NaAuClBr in R3m
functional: MACE-MPA-0 (machine-learned potential)
lowest ω_opt(Γ) (< 0 if imaginary): 24.70 cm-1

delafossite AgAlO₂ in R3̄m
functional: HSE06
calculated minimum direct energy gap: 4.16 eV
crystal density: 6.28 g/cc
formation energy ΔEcp relative to the most competing phases: -32 meV/atom

Sc2Mg in I4/mmm
functional: PBEsol
maximum magnetic moment on an individual atom: 0.31 μ_B
saturation magnetization: 0.16 T
magnitude of the spin polarization at the Fermi level: 36 %
FM stabilisation energy against the most favourable competing order: 6 meV per magnetic atom

ZnHgI4 in P-4m2
functional: HSE06@PBE
calculated E_gap: 2.5 eV

strontium calcium thallium germanide (Sr₄CaTlGe₂) in I4/mcm
functional: r²SCAN
crystal density: 4.52 g/cc
formation energy ΔEcp relative to the most competing phases: 25 meV/atom
cohesive energy per atom: 3.01 eV/atom
density of states at the Fermi energy: 0.22 per eV per atom

B1 MgS
functional: PBE
CBM effective mass: 0.35 m_0

Cs3SbS3 in R3c
functional: HSEsol
calculated minimum direct energy gap: 3.41 eV
calculated band gap with SOC: 3.31 eV
crystal density: 3.83 g/cc
formation energy ΔEcp relative to the most competing phases: 15 meV/atom

potassium zinc phosphide (KZnP) in P6₃/mmc
functional: HSE06
atomic volume: 25 A^3/atom
expt.: volume = 24.48 Å³/atom (diffraction)

AlYO3 in P3m1
functional: PET-OMAD-S (machine-learned potential)
lowest ω_opt(Γ) (< 0 if imaginary): 133.4 cm-1

RbAc2CuTeSe3 in Cmcm
functional: HSE06
calculated minimum direct energy gap: 1.73 eV

TiAlRu2 in P4/mmm
functional: PBE
calculated E_gap: 0.0 eV

barium nickel tantalum oxide (Ba₃NiTa₂O₉) in P3̄m1
functional: PBE
net magnetic moment μ: 0.0 Bohr magnetons per atom

Ba3NbSbAs2O in Pnma
functional: r2SCAN+rVV10
formation energy from the elements: -1.6 eV/atom

sodium iron oxide (Na₅FeO₄) in Pmmn
functional: r²SCAN
formation energy from the elements: -1.6 eV/atom

Al₃₀In₆N₃₆:Hg
functional: VASP (PBE)
trap energy ET − EV: 0.6038 eV
log₁₀ of the hole capture coefficient Cp: -9.70 cm³/s
peak temperature in deep level transient spectroscopy: 381 K
radiative capture coefficient for electrons: 0.528 10⁻¹³ cm³/s

Ga-doped Ge (10^20.7 cm⁻³) grown at 720 °C
functional: our DFT code (r2SCAN)
log₁₀ of the hole density in cm⁻³: 20.70

potassium tin antimonide (KSnSb) in P6₃mc
functional: rSCAN
calculated E_gap: 0.6 eV
expt.: band gap = 0.54 eV (powder, diffuse reflectance)

Hf-Os-Al compound Hf₆OsAl₂ in P6̄2m
functional: r²SCAN
crystal density: 12.13 g/cc
cohesive energy per atom: 6.31 eV/atom
density of states at the Fermi energy: 0.891 per eV per atom

face-centered cubic Pd
functional: r²SCAN
density of states within about 0.4 eV of the Fermi energy: 1.711 states/eV per atom

strontium lanthanum titanium oxide (SrLaTiO₄) in C2/m
functional: PBEsol+DMFT at 600 K, paramagnetic
m*/m_DFT from DMFT: 2.4
DMFT-calculated electronic heat capacity coefficient per f.u.: 27.8 mJ/(mol K²)

vanadium oxide (V₈O₉) in P1̄
functional: r2SCAN+U
net magnetic moment μ: 0.0 Bohr magnetons per atom

Sb₃AsO₆ in P1̄
functional: an optimally tuned hybrid with spin-orbit coupling
calculated E_gap: 3.8 eV

actinium magnesium indium selenide (AcMg₂InSe₅) in Cmc2₁
functional: r2SCAN+rVV10
atomic volume: 25 A^3/atom

zinc-blende ZnTe, P = 0.5 GPa
functional: bond-order (force field)
atomic volume: 27 A^3/atom
expt.: ZnTe (F-43m) at ambient pressure: volume = 28.08 Å³/atom (diffraction)

hexagonal Li₃P, (0001) in-plane biaxial strain of +2%, no out-of-plane cell relaxation
functional: PBEsol+D3
lowest ω_opt(Γ) (< 0 if imaginary): 123.0 cm-1

Li2HgSnSe4 in I-42m
functional: r²SCAN
remark: without LO-TO splitting
highest Γ-point phonon frequency: 350 cm-1

half-Heusler TmNiSb
functional: PBE
crystal density: 9.30 g/cc
formation energy ΔEcp relative to the most competing phases: -127 meV/atom

rock-salt SnAs, P = 3 GPa
functional: r²SCAN
e-ph coupling constant: 0.455
average distance an electron travels between collisions at 300 K: 13.06 nm
expt.: SnAs (Fm-3m) at ambient pressure: electron–phonon coupling constant = 0.66 (single crystal, by McMillan's formula, inverted McMillan equation from Tc and calorimetric Debye temperature)

NbSe₂Br₂ in P1̄
functional: HSE06
calculated minimum direct energy gap: 1.91 eV

VCl2·2H2O in C2/m
functional: r2SCAN+U+rVV10
maximum magnetic moment on an individual atom: 2.24 μ_B
saturation magnetization: 0.00 T
FM stabilisation energy against the most favourable competing order: -24 meV per magnetic atom

ThTi₂Si₂C in Pmmn
functional: r²SCAN
crystal density: 6.26 g/cc
formation energy ΔEcp relative to the most competing phases: 474 meV/atom
cohesive energy per atom: 5.76 eV/atom
density of states at the Fermi energy: 0.67 per eV per atom

NaSbO₃ in Cmcm
functional: r²SCAN
formation energy from the elements: -1.7 eV/atom